formula	space group	system	method	remark	heat of formation [eV atom⁻¹]	measured
PbGe₉	Cm, monoclinic	-	MACE-MPA-0 (machine-learned potential)	-	0.08	-
ordered BeSiP₀.₅As₁.₅	C2, monoclinic	-	rVV10	doubtful: it includes the strain energy of another functional's geometry	-0.23	-
TaSn₂S₄Se₂	C2/m, monoclinic	isolated sheet, number of layers: 1	MACE-MPA-0 (machine-learned potential)	doubtful: it includes the strain energy of another functional's geometry	-0.53	-
Ti4O5	I4/m	-	r2SCAN	-	-2.97	-
Sr2LaCu3O7	Pmmm	-	r2SCAN	-	-2.04	-
RbFe₃(CO₃)₄	C2, monoclinic	-	r²SCAN+U	-	-1.62	-
Zn3BeO4	I-42m	-	r2SCAN	-	-1.93	-
Ti₃N₇	I4/mmm, tetragonal	-	r2SCAN	-	-1.06	-
Ga₅Al₃N₇Sb	P3m1, trigonal	-	LAK	doubtful: it includes the strain energy of another functional's geometry	-0.75	-
Zr₃AlC₂ MAX phase	-	-	r2SCAN	-	-0.85	-
WMo₂S₂Se₄	Cm, monoclinic	-	rev-vdW-DF2	-	-0.76	-
ZrFeSi	Pnma, orthorhombic	-	r2SCAN	-	-0.70	-
Ba4PdAu	C2/c	-	r2SCAN	-	-0.49	-
TaMo₂WN₄	Amm2, orthorhombic	-	r2SCAN	-	-0.60	-
PtPdTe3S	P3m1	-	rev-vdW-DF2	-	-0.29	-
HfTaC₂	P4/nmm, tetragonal	-	HSE06	doubtful: it includes the strain energy of another functional's geometry	-0.91	-
RbAuCl₄	C2/c, monoclinic	-	optB88-vdW	-	-1.15	formation enthalpy -614 kJ/mol (isoperibol solution calorimetry)
sulvanite-type Cu₃TaTe₄	-	-	r2SCAN	-	-0.33	-
NaCdBi	Pnma	-	r²SCAN+rVV10	-	-0.32	-
HfMoSe₄	Cm, monoclinic	-	HSE06+D3(BJ)	-	-0.92	-
RuIr₃	Pm-3m, cubic	-	PBEsol	-	-0.03	-
Sr₃Sc₄O₈	R-3m, rhombohedral	-	r2SCAN	-	-3.22	-
AgGaTe2	I-42d	-	r²SCAN+rVV10, corrected for spin-orbit coupling	-	-0.29	formation enthalpy -140.2 kJ/mol, or -0.3633 eV/atom
CaPdAl₂Ge	I4mm, tetragonal	-	GAM	-	-0.22	-
Ba₂HoInS₅	Cmc2₁, orthorhombic	-	r²SCAN+rVV10	-	-2.06	-
CuNi₂PtO₅	Cm, monoclinic	-	r²SCAN+U	-	-0.93	-
Na₂CeCoF₈	P2/m, monoclinic	-	r²SCAN+U	-	-3.21	-
α-MgH₂	-	-	rev-vdW-DF2	-	-0.25	formation enthalpy -75.3 kJ/mol (rutile)
Mg₄RhNiAuAg	R3m, rhombohedral	(1,1) superlattice	PET-OMat-S (machine-learned potential)	-	-0.36	-
LaCdGeI	R-3m, rhombohedral	-	r²SCAN+D3(BJ)	-	-1.10	-
Nb₁₀Si₆C	P-31m, trigonal	-	PET-OMat-S (machine-learned potential)	-	-0.67	-
NiCoMoS₄	C2, monoclinic	-	r²SCAN+rVV10	-	-0.68	-